DFT results

GGA-PBEsol run on rubidium azide [P4/mmm, #123], (100) biaxial strain, ε = +3% (remark: without LO-TO splitting) finished: top zone-centre optical mode = 2153 cm-1 [lab value: unstrained RbN3 (I4/mcm): highest zone-centre phonon 2008 cm⁻¹ (infrared)]
r²SCAN run on calcium lanthanum hydride (CaLaH5) [R-3m, #166] finished: highest Γ-point phonon frequency without LO–TO splitting = 1156 cm-1, position of the strongest IR band = 622 cm-1, strongest IR peak intensity normalized to the sum of all IR intensities = 63 %, I_IR of the most intense line = 11957 km/mol per formula unit, summed intensity of all IR-active modes per unit volume = 220.17 km/mol per Å³
GGA-PBEsol run on GeSiC2 [R3m], +2.4% biaxial strain in the (0001) plane finished: electron effective mass m* = 0.33 m_0
r²SCAN run on RbIrF4 [C2/c] finished: average volume per atom = 15 Å3/atom